amorphous Si55Al45 oxynitride with 42% N was studied in r2SCAN with HSE06's shift (remark: a learned potential made the glass), where its theoretical Tauc gap equals 5.112 eV and its refractive index at 633 nm equals 1.766.
KWCl6 [C2/c] was studied in r2SCAN+U+rVV10, where its electron density of states mass equals 3.3 m_e, its effective density of conduction states at 300 K equals 1.5e+20 per cm³, its distance to the next conduction band of its spin equals 0.12 eV, its hole mass equals 15 m_e, its hole density of states mass equals 13 m_e and its effective density of valence states at 300 K equals 1.2e+21 per cm³.
Within DFT-HSE06, monoclinic lithium zirconate is found to have a theoretical band gap of 5.50 eV. Experimentally, it has a smallest direct gap of 5.5 eV (powder, UV-vis diffuse reflectance).
Within r2SCAN+rVV10, GeH2At2 [No. 12] is found to have an energy above hull of 25 meV/atom, a density of 5.59 g/cm³ and a formation energy with spin-orbit coupling of -0.025 eV/atom.
Within r2SCAN+rVV10, LaBi3Te6 [P21/m] is found to have a bulk modulus of 33 GPa.
Within DFT-r2SCAN, Ir2RhPt [I-4m2] is found to have a density of states within about 0.2 eV of the Fermi level of 1.014 states/eV per atom, a mean Fermi velocity of 4.881 10⁵ m/s, a Drude plasma energy (mean over directions) of 7.486 eV, a Drude plasma energy (in the basal plane) of 8.090 eV, a Drude plasma energy (along c) of 6.101 eV and a resistivity times mean free path, ρλ (mean over directions) of 5.135 10⁻¹⁶ Ω m².
Ti4V3Mo4 [No. 12] was studied in DFT-r2SCAN (remark: metallic, and in good metals electrons carry most of the heat), where its bulk over shear modulus equals 2.70, its longitudinal sound speed equals 5.75 km/s, its transverse sound speed equals 2.86 km/s, its mean sound speed equals 3.21 km/s, its Debye temperature equals 384 K and its minimum lattice thermal conductivity equals 1.0 W/(m K).
Within r2SCAN+U shifted to the HSE06 gap, BaCa2VF8 [No. 10] is found to have a refractive index at 589 nm (at 39° from a) of 1.52, a refractive index at 589 nm (at 43° from c) of 1.52 and a refractive index at 589 nm (along b) of 1.53.